Computed values

We ran HSE06 on K2ReOBr5 (I4mm) and found that its calculated band gap is 2.2 eV.
We ran HSE06 on CrSc2Tl3Se6 (C2/m) and found that its calculated band gap is 0.6 eV.
When ScCsH2As2O8 (P-1) is calculated with HSE06, the calculated band gap is 6.1 eV.
We ran HSE06 on MnIBr2 (Cm) and found that its calculated band gap is 0.0 eV.
We ran DD-r2SCANH on SnLi2Rb2O4 (C2/m) and found that its calculated band gap is 5.9 eV.
When Sr2Ge3 (C2/m) is calculated with r²SCAN, the calculated band gap is 0.0 eV.
When AlGaNAs (P2221) is calculated with HSE06, the calculated band gap is 0.0 eV.
We ran HSE06 on CdLaAsO (P4/nmm) and found that its calculated band gap is 1.8 eV.
We ran r²SCAN on Ti2S (Pnma) and found that its calculated band gap is 0.0 eV. When Ti2S (Pnnm) is measured, the band gap is 0 eV (metallic, no gap).
When Zn2AsBr (P-4m2) (on the lattice of Zn2PBr) is calculated with DD-RSH-CAM, the calculated band gap is 2.2 eV.
When Sn3CaTe4 (Pm-3m) is calculated with HSE06, the calculated band gap is 0.2 eV.
When Cs23AlTh12Se36 (Cm) is calculated with HSEsol, the calculated band gap is 2.1 eV.
We ran HISS on the (11-20) ZrSc3 surface (P-6m2) (film 6.5 angstroms in thickness) and found that its calculated band gap is 0.0 eV.
When the (100) Al2GaIn2Sb5 surface (I-4m2) (film 4.5 angstroms in thickness) is calculated with HSE06, the calculated band gap is 1.5 eV.
When In4Cr (Im-3m) is calculated with HSE06, the calculated band gap is 0.0 eV.
When SnCs2GeBr6 (R3) is calculated with HSE06 with spin-orbit coupling, the calculated band gap is 0.8 eV. In experiments on SnCs2GeBr6 (alloy, Pm-3m), the band gap is 1.9 eV (diffuse reflectance).
When FeYC2 (P4/nmm) (in the LuFeC2 lattice) is calculated with HSE06, the calculated band gap is 0.0 eV.
We ran HSE06 on NbRu7 (P-6m2) and found that its calculated band gap is 0.0 eV.
We ran r²SCAN on hawleyite (cadmium sulfide) and found that its calculated band gap is 1.5 eV. When it is measured, the band gap is 2.5 eV (cubic, direct).
We ran TASK on CsMg2Cd2As3 (Pmmm) and found that its calculated band gap is 1.7 eV.
When Nb3GaBa4O12 (Im-3m) is calculated with HSE06, the calculated band gap is 0.0 eV.
We ran r²SCAN on Mn3Ir (Pm-3m) and found that its calculated band gap is 0.0 eV. Experiment gives Mn3Ir (L12 (AuCu3 type), Pm-3m) a band gap of 0 eV (metallic, no gap).
When Sr4N2BrCl (P2/m) is calculated with HSE06, the calculated band gap is 2.9 eV.
When Ga9Co2Sc3 (Immm) is calculated with r²SCAN, the calculated band gap is 0.0 eV.
When Ni4TiHf2Sb4 (I-42m) is calculated with HSE06, the calculated band gap is 0.7 eV.
We ran r²SCAN on Au3Pd4Zr (I4/mmm) and found that its calculated band gap is 0.0 eV.
We ran r2SCAN-L on TiMoSe4 (Cm) and found that its calculated band gap is 0.0 eV.
We ran HSE06 on Li2MnNpO6 (R3) and found that its calculated band gap is 2.7 eV.
When chalcopyrite cadmium tin phosphide (I-42d) (shear strain of +6.75% between the [001] and [100] directions) is calculated with DD-RSH-CAM, the calculated band gap is 0.8 eV. When unstrained CdSnP2 (chalcopyrite, I-42d) is measured, the band gap is 1.17 eV (298 K, direct).
When rubidium hexachlorouranate(IV) (C2/m) is calculated with HSE06, the calculated band gap is 3.2 eV.
We ran HSE06 on K2C3O5N4 (P21/c) and found that its calculated band gap is 2.7 eV.
When SrB2S4 (I4/m) is calculated with r²SCAN, the calculated band gap is 3.2 eV.